Compound & Space group & System & Method & Remark & Calculated band gap [eV] & expt. \\
\hline
KLuO2 & R-3m, No. 166 & - & DFT-HSE06 & - & 5.38 & - \\
ZnIn2Se2S2 & C2, No. 5 & - & DFT-HSE06 & - & 2.01 & - \\
TmP5 & P21/m & - & DFT-r2SCAN & 4f levels left out & 0.33 & - \\
NiSi3P4 & I-42m, No. 121 & - & DFT-HSE06 & - & 0.93 & - \\
germanium monotelluride & - & slab model of the (11-20) surface, ≈13-Å-thick layer & DFT (LDA) & - & 0.69 & - \\
Hg2SSe & P3m1, No. 156 & - & DFT (LDA) & - & 0.00 & - \\
hexagonal potassium lanthanum tetrafluoride & P-6, No. 174 & - & DFT-HSE06 & - & 9.29 & - \\
SrNb2O6 & P-3 & - & DFT-HSE06 & - & 5.57 & SrNb2O6 (P21/c): band gap = 4.18 eV (powder, UV-vis diffuse reflectance absorption edge) \\
Mg3NF3 & Pm-3m, No. 221 & - & GW (G0W0 from PBE) & - & 6.43 & - \\
SrSn3Sb4 & Pm-3m & - & DFT-PBE & - & 0.00 & - \\
ScY2GaN4 & R-3m, No. 166 & - & DFT-PBE & - & 0.57 & - \\
InGaS3 & R3c, No. 161 & - & DFT-HSE06 & doubtful: the step to a band edge, which was taken from another method's bands, may not hold here & 1.08 & InGaS3 (P61): band gap = 2.73 eV (imaging spectroscopic ellipsometry) \\
LiAg & P4/mmm, No. 123 & superlattice period 3 + 3 & DFT-PBE & - & 0.00 & - \\
RhTeI & R3m & - & DFT-HSE06 & - & 0.82 & - \\
LiAcMo3O8 & P3m1, No. 156 & - & r2SCAN+U & - & 2.07 & - \\
SrMg2FeH8 & P-3m1, No. 164 & start: r²SCAN & GW (G0W0 from r2SCAN) & - & 3.25 & - \\
anduoite (ruthenium diarsenide) & - & - & PBE0@PBE & - & 1.54 & band gap = 0.69 eV (powder, temperature-dependent resistivity) \\
NaN3 & R-3m & +1.6% biaxial strain in the (0001) plane & HSE06@PBE & - & 5.34 & - \\
manganese(II) telluride & P4/nmm, No. 129 & - & r2SCAN+rVV10 & - & 1.29 & MnTe (NiAs type, P63/mmc): band gap = 1.27 eV \\
KScPdSn & F-43m & - & DFT-HSE06 & - & 0.63 & - \\
SrSnN2 & R-3m & - & DD-RSH-CAM with spin-orbit coupling & - & 2.24 & - \\
cubic disodium sulfide & - & (001) in-plane biaxial strain of +2%, no out-of-plane cell relaxation & DFT-PBE & - & 2.39 & - \\
KCeNi2As2 & P-3m1 & - & DFT-r2SCAN & - & 0.00 & - \\
half-Heusler ScAuSn & - & - & GW (G0W0 from PBE) & - & 0.17 & - \\
thallium hexachlorostannate(111) slab & Fm-3m, No. 225 & slab thickness = 17.8 Å & RPBE & - & 2.67 & - \\
TiWN & P3m1, No. 156 & - & DFT-PBE & - & 0.00 & - \\
YRu2P2 & I4/mmm & - & DFT-r2SCAN & - & 0.00 & - \\
GaV2O4 & I4_1/amd, No. 141 & - & r2SCAN+U & - & 0.00 & - \\
RbNaF2 & P4/nmm, No. 129 & - & DFT-HSE06 & - & 7.89 & - \\
spinel trisilicon tetranitride & - & - & PBEsol+D3(BJ) & - & 3.21 & band gap = 4.8 eV (cubic spinel, powder, soft X-ray absorption and emission spectroscopy) \\
dimagnesium silicide & Fm-3m, No. 225 & - & PBEsol+SOC & doubtful: the gap is so narrow that the bands may be crossed or inverted & 0.11 & band gap = 0.77 eV (extrapolated to 0 K) \\
Cs3BaSbTe & P-6m2 & - & r2SCAN+rVV10 & - & 1.38 & - \\